compound  symmetry  case  method  remark  result  measured
TlScF4  P4/mmm, #123  -  r2SCAN meta-GGA  -  lattice parameter along the a axis 4.016 Å; c-axis length 6.637 Å; mass per unit volume 5.047 g/cm3; mean nearest-neighbor separation 2.188 Å; average distance from Sc to its 6 nearest neighbors 2.003 Å  -
KLaSiS4  P2_1, #4  -  r2SCAN meta-GGA  -  mass per unit volume 3.02 g/cm3; ΔE vs. competing phases -48 meV per atom; cohesion energy 4.73 eV/atom  KLaSiS4 (monoclinic): density 3.127 g/cm³ (single crystal, from X-ray cell)
PbTe3  I4/mcm, #140  -  r²SCAN+rVV10  -  atomic volume 34 Å³/atom  -
FeCuAl2  Fm-3m, #225  ISPIN = 1  r2SCAN meta-GGA  -  atomic volume 12 Å³/atom  -
MoS3Cl  C2, #5  -  DD-r²SCANH with spin-orbit coupling  -  calculated E_gap 1.4 eV  -
Ta2NbN3  Cm, #8  (001) plane strained biaxially by -1.6%  DFT (PBE)  doubtful  electronic density of states near the Fermi level (within about 0.2 eV) 0.049 states/eV per atom  -
FePTe  P2_1/c, #14  -  HSE06 hybrid DFT  -  calculated smallest direct gap 1.86 eV  -
GaAlSb2  P-4m2, #115  (001) plane strained biaxially by -1.2%  DFT (PBEsol)  -  compression modulus 56 GPa  -
Lu4S5  I4/m, #87  wavelength: 633, thickness: 200  PBEsol, for the best-conducting or the mean polarisation  -  lowest plasmon excitation energy (polarization-averaged or polarized along the best-conducting direction) 1.90 eV  -
YScSi2O7  C2/c, #15  C2 ordered phase, 33% dissimilar pairs  SevenNet-0 (machine-learned potential)  -  formation energy per atom -3.2 eV/atom  -
Li2MgGeS4  I-4  start: r²SCAN  G0W0@r²SCAN  -  lowest direct r2SCAN+G0W0 bandgap 5.11 eV; energy difference between the lowest direct and fundamental quasiparticle gaps (G₀W₀, r²SCAN starting point) 0.11 eV  -
Au3TaTe4  P-43m, #215  temperature: 300, mass of: Au, mass: 107.9  Boltzmann equation in r²SCAN, with Au's mass set to 107.9  -  average lattice thermal conductivity at 300 K (BTE, r2SCAN) with the atomic mass of one element changed 1.94 W/(m K); r2SCAN Boltzmann-transport lattice thermal conductivity κl along the best-conducting direction at 300 K after mass substitution on one element 1.94 W/(m K); minimum over directions of the lattice thermal conductivity κl at 300 K from r2SCAN Boltzmann transport with mass substitution on one element 1.94 W/(m K); ratio of κph along the most conductive direction to that along the least conductive at 300 K with one element assigned a different mass (Boltzmann transport, r²SCAN meta-GGA) 1.00; isotopically pure average lattice thermal conductivity at 300 K (r2SCAN, BTE, one element's mass changed) 1.95 W/(m K); average phonon linewidth-to-frequency ratio at 300 K from the r2SCAN Boltzmann transport equation with the mass of one element modified 3.7 %  -
Lu2PS  R-3m, #166  -  DFT (PBEsol)  -  smallest principal value of the phonon-limited resistivity tensor at 300 K 13.08 μΩ·cm; resistivity anisotropy ρ_max/ρ_min 1.04; resistivity due to phonon scattering at 77 K, calculated with Ziman's formula 2.08 μΩ·cm; phonon-limited (1/ρ)(dρ/dT) at T = 300 K 0.369 % per K; Drude scattering time τ at 300 K 11.6 fs; Drude plasma frequency ωp from PBEsol 5.63 eV  -
BaCd3Te4  P3_121, #152  -  r²SCAN+rVV10  -  effective mass of electrons 0.25 m_e  -
Rb3As7  R-3  -  HSE06 hybrid DFT  -  calculated E_gap 2.1 eV  -
alpha-cristobalite SiO2  P4_12_12, #92  uniaxially strained by -1% along [001]  DFT (PBE)  -  energy relative to the unstrained structure 0.422 meV per atom; stress along the uniaxial loading direction (positive for tension) -0.457 GPa  -
TiZnSn  P6_3/mmc, #194  ISPIN = 1  r2SCAN meta-GGA  -  mass per unit volume 7.24 g/cm3; cohesion energy 3.23 eV/atom; D(EF) 1.31 per eV per atom  -
Ga2AlN3  I-4m2  -  PBEsol+D3  -  effective mass of electrons 0.21 m_e  -
WNbC2  P-6m2, #187  in the TaNbC2 lattice  DFT (PBE)  -  electronic density of states near the Fermi level (within about 0.2 eV) 0.528 states/eV per atom; average Fermi velocity 3.539 10⁵ m/s  -
SiC: 4H-SiC with 1 C and 1 N added, and 2 Si removed, structure 7cc585  -  -  Ours   (PBEsol)  -  energy relative to the initial configuration -6.93 eV  -
V2OsIr2Zn  P-4m2, #115  -  r2SCAN meta-GGA  -  mass per unit volume 15.06 g/cm3; cohesion energy 5.91 eV/atom; D(EF) 0.57 per eV per atom  -
tetradymite-type Sb2Te2Se  -  -  HSE06 hybrid DFT  -  calculated E_gap 0.3 eV  band gap 0.34 eV (296 K, optical transmission)
Rb2CoFeO4  Pc, #7  transition: Curie  r²SCAN+U fit to orders  -  mean-field Curie temperature from energy mapping 1314 K  -
zinc-blende AlP  F-43m, #216  -  PBEsol on HSE06 bands with spin–orbit coupling  -  isotropic average of the electron mobility at T = 300 K 523.0 cm² V⁻¹ s⁻¹; mean mobility of electrons parallel to the strained plane at T = 300 K 523.0 cm² V⁻¹ s⁻¹; μn (300 K, normal to strain plane) 523.0 cm² V⁻¹ s⁻¹; μp at 300 K (isotropic average) 96.25 cm² V⁻¹ s⁻¹; ⟨μh⟩ in the strained plane (300 K) 96.25 cm² V⁻¹ s⁻¹; out-of-plane hole mobility at 300 K (normal to the strain plane) 96.25 cm² V⁻¹ s⁻¹  electron mobility 80 cm²/(V s) (295 K, Hall mobility)
NaFeIr2O8  P2/c, #13  -  r²SCAN+U  -  mass per unit volume 7.08 g/cm3  -
IrBi2  P2_1/c, #14  -  PET-OMAD, quasi-harmonic to first order (on a structure that the potential relaxed and DFT didn't)  -  average linear thermal expansion coefficient at 300 K (machine-learning potential) 10.0 10⁻⁶/K; mean linear thermal expansion coefficient from 300 to 1000 K predicted by a machine-learning potential 10.2 10⁻⁶/K; Grüneisen parameter γ at 300 K (MLIP) 1.75  -
GaAlCl4  Pnna, #52  -  r2SCAN meta-GGA  -  magnetic moment 0.0 μB/atom  -
Tc2Be3Zn  P6_3/mmc, #194  -  r2SCAN meta-GGA  -  atomic volume 11 Å³/atom  -
LuNiSn4  Cmmm, #65  -  r2SCAN meta-GGA  -  solar absorptivity of a planar surface 34 %; LSPR quality factor −ε′/ε″ (λ = 633 nm) 0.34; reflectance at 633 nm 64 %; luminous transmittance in daylight (10 nm film) 19 %; variation of reflectance R with polarisation at 633 nm 1 points; plasma frequency anisotropy ωp,mid/ωp,max along the principal axes 0.90  -
AgPS3  C2/m  -  HSE06 hybrid DFT  -  calculated smallest direct gap 2.67 eV  -
AgIn2  -  (101) film, about 9 Å thick, with Au for the outermost In  DFT-LDA  doubtful  electronic density of states near the Fermi level (within about 0.2 eV) 0.408 states/eV per atom  -
Sn3SSe2  Immm, #71  -  DFT (PBEsol)  -  atomic volume 25 Å³/atom  -